Compound	Space group	Case	Functional	Remark	Volume per atom [Å3/atom]	experiment
Mg4CuGa	I422	+1.6% biaxial strain in the (110) plane	PET-OMAD-S (machine-learned potential)	-	19.1	-
Hf3 N6 W1	Ia-3	-	r2SCANh	-	12.2	-
ordered HgSe0.25S0.75	P-43m	-	r²SCAN	-	26.9	-
La1 Ni1 O4	P-1	uniaxial [001] strain of -2%	HISS	-	12.7	-
Ca2 Hg1 O3	R-3m	-	r2SCAN+D3(BJ)-ATM	-	15.7	-
Au1 Cu1	Pm-3m	(001) in-plane biaxial strain of -1.2%	EAM (force field)	-	14.5	unstrained Au1 Cu1 (P4/mmm): volume 14.39 Å³/atom (diffraction)
Cu1 Ge1 In2 O6	Pna21	-	r²SCAN	-	12.3	-
Hf2 Ir1 Pt5	Pbam	-	r²SCAN	-	15.9	-
C1 Cr1 Mn1 Ti3 V1	F-43m	-	r²SCAN	-	13.7	-
C3H5N3O4	Cc	-	PET-MAD-S 1.6+D3(BJ) (machine-learned potential)	-	9.1	volume 9.47 Å³/atom (173 K, diffraction)
As1 H6 N2	P-1	-	r2SCAN+rVV10	-	10.4	-
B2 Co3 Sc1	P6/mmm	-	r²SCAN	-	10.1	volume 10.23 Å³/atom (diffraction)
Li1 Se2 Tm1	R-3m	-	GGA-PBEsol	-	21.8	-
CaHfO3 (calcium hafnium oxide)	R-3c	-	PET-MAD-S 1.6 (machine-learned potential)	-	12.9	-
sulvanite Cu3NbSe4	P-43m	-	GGA-PBEsol	-	21.8	-
Cs1 Cu1 S4 W1	P21/m	-	r2SCAN+rVV10	-	26.9	-
Bi1 N1 Sr4 Te1	I4mm	-	r2SCAN+rVV10	-	31.4	-
FeOBr	Pmmn	-	r2SCAN+U+rVV10	-	18.0	-
Co1 Fe3 In3 O12 Sn1	P63mc	-	r2SCAN+U	-	11.9	-
O4 Rb4 Ru1	C2/m	-	GGA-PBEsol	-	20.8	-
dittmarite-type KH2MnPO5	-	-	GGA-PBEsol	not the ground state	11.3	-
Ba2 Cu2 S1 Se1 Te1	Cm	(001) in-plane biaxial strain of +2%	PET-MAD-S 1.6 (machine-learned potential)	-	26.5	-
Nb5Rh	P2/m	-	r²SCAN	-	17.2	-
Cr1 Ir1 Ni2	P4/mmm	-	r²SCAN	-	12.0	-
Cl8 Cs1 In1 Zn2	R-3	-	r2SCAN+rVV10	-	26.0	-
Be1 Cs2 S4 V1	Fddd	-	r2SCAN+rVV10	-	28.5	-
Ge4 Lu6 O17	P2/c	-	r²SCAN	-	13.6	volume 13.47 Å³/atom (diffraction)
As4Se3 (tetraarsenic triselenide)	R-3m	3 GPa	rVV10	-	22.6	-
CoAu2Te5	P-3m1	-	r2SCAN+rVV10	-	24.6	-
Cu1 Fe1 P1	P4/nmm	-	r²SCAN	-	12.0	-
BaWS4	I41/a	-	r²SCAN	-	28.9	-
Bi2 Hg1	P-3m1	-	HSE06	-	34.4	-